Task: estimate the r²SCAN result for Y4Ag3Sn in I4/mmm.
Answer: bulk modulus 71 GPa

Task: estimate the PET-OMat-S (machine-learned potential) result for Ba2ScSnO6 in P4/mmm (P4/mmm ordering, 67% unlike pairs).
Answer: volume 14.9 Å3/atom

Q: What does r²SCAN give for the (2 1 0) surface plane of RbMgBO3 in P2_13?
A: The surface energy σ is 0.73 J/m².

Task: estimate the HSE result for the (F_i–Sc_Hf) defect complex in monoclinic hafnium(IV) oxide in P2_1/c (remark: Sc_Hf–F_i(0) can rearrange into a lower defect; the host may rearrange around Sc_Hf–F_i(0); Sc_Hf–F_i can rearrange into a lower defect; the host may rearrange around F_i(0); F_i can rearrange into a lower defect).
Answer: association energy (Sc_Hf^{0} + F_i^{0} → (Sc_Hf-F_i)^{0}, energy cost of separating the pair) 0.92 eV

Q: What does r2SCAN+rVV10 give for TiMo5NiPt in Pmm2 (on the lattice of TiTa5NiPt)?
A: The DOS within ~0.2 eV of E_F is 1.193 states/eV per atom.

Task: estimate the r²SCAN result for ordered ZrAs0.25P0.75 in R-3m.
Answer: phosphorus 3p occupation number per atom 3.8 and normalized first moment of the occupied P 3p projected density of states about E_F -4.18 eV

Q: What does GLLB-SC give for chalcostibite copper antimony disulphide (-2.4% [010] uniaxial strain)?
A: The calculated energy band gap is 1.99 eV.
Experimentally, unstrained CuSbS2 (Pnma) has a band gap of 1.4 eV (powder, diffuse reflectance).

Task: estimate the r2SCAN+rVV10 result for In4AsP3 in P-43m.
Answer: bulk modulus 68 GPa

Q: What does r2SCAN with HSE06 band edges give for Li on Hg's site in SrHg2O2Cl2 in P21/c (site 4e at 0.4 0.67 0.37, in equilibrium with the phases into which the crystal would decompose)?
A: The formation energy at the VBM for charge state +2 is 0.37 eV, the formation energy at the VBM for charge state 0 is 1.31 eV and the formation energy at the VBM for charge state -1 is 2.61 eV.

Q: What does DFT-LDA give for BaMgO2 in P4/nmm (remark: doubtful: it includes the strain energy of another functional's geometry)?
A: The E_form is -2.88 eV/atom.

Task: estimate the r²SCAN result for InTiSbO6 in P-31c.
Answer: B/G 2.19, longitudinal speed of sound 6.88 km s⁻¹, shear wave velocity 3.67 km s⁻¹, mean sound velocity v_m 4.10 km s⁻¹, Debye temperature 537 K and lower limit of lattice thermal conductivity 1.5 W/m·K

Q: What does HSEsol give for a (110) film of MgTiCuIn (ca. 11 Å thick, outermost indium exchanged for tin) (remark: doubtful)?
A: The electron work function is 4.03 eV.

Task: estimate the HSE result for MgBe3SiN4 in P42/m.
Answer: E_form -1.06 eV/atom

Q: What does r²SCAN give for CaRuPF in P4/nmm?
A: The bulk modulus is 99 GPa.

Task: estimate the r²SCAN result for La6RuRh2Ir in R3.
Answer: ħω_p 2.63 eV, v_F,rms 4.01 ×10⁵ m/s, product of electrical resistivity ρ and carrier mean free path λ 29.8 ×10⁻¹⁶ Ω m², smallest principal plasma frequency 2.49 eV, Drude plasma energy (maximum over directions) 2.89 eV and ρ_0λ along the best axis 25.8 ×10⁻¹⁶ Ω m²

Q: What does r²SCAN give for Dy2Mn3Co7 in P-6m2 (remark: 4f moments left out)?
A: The magnetization M is 1.72 μ_B/atom.

Q: What does r2SCAN+rVV10 give for MnAs(10-10) covered by TiIr3(110)?
A: The work per unit area to separate the interface into two free surfaces is 3.51 J/m², the shortest interatomic distance across the interface is 2.39 Å and the CPD is -0.193 eV.

Q: What does r²SCAN give for Mg5Rh6Ga in Immm?
A: The maximum ρλ over the transport axes is 10.6 ×10⁻¹⁶ Ω m².

Task: estimate the HSE06 + SOC result for electrons in NaSrAs in P-62m.
Answer: thermoelectric power (TEP) at 900 K with doping of 1e+18 per cubic centimetre -403 uV/K, thermoelectric power (TEP) at 900 K with doping of 1e+19 per cubic centimetre -217 uV/K and thermoelectric power (TEP) at 900 K with doping of 1e+20 per cubic centimetre -105 uV/K

Q: What does r²SCAN give for beta-zinc orthoarsenite?
A: The hole effective mass along [010] is 4.0 mₑ, the hole mass 4° off the c-axis is 6.8 mₑ and the valence-band hole effective mass at an angle of 4° to the reciprocal axis a* is 28 mₑ.

Task: estimate the r2SCAN+rVV10 with dielectric-dependent hybrid r2SCAN band edges result for an AlInAs2(001) [zincblende (100)]/cubic CdS(100) stack, fit 2 (remark: not checked against measurements).
Answer: band offset VBM(AlInAs2) − VBM(CdS) 1.23 eV and band offset CBM(AlInAs2) − CBM(CdS) 0.21 eV

Q: What does r²SCAN give for Pd5ZnAl4 in P4/mmm?
A: The absorption cross section per particle volume (C_abs/V) for a small sphere immersed in water, 400 to 700 nm is 37 μm²/μm³ and the absorption cross section per particle volume (C_abs/V) for a small sphere immersed in water, 700 to 1350 nm is 1.3 μm²/μm³.

Q: What does DFT-LDA give for ordered Ba0.25Sr0.5Ca0.25Se in P2/m (-1% [100] uniaxial strain)?
A: The calculated lowest direct band-gap energy E_dir is 1.900 eV.

Q: What does r²SCAN give for SrAg2Si2 in I4/mmm ((001) biaxial strain, ε_∥ = +2%, ε_⊥ = 0)?
A: The calculated energy band gap is 0.00 eV.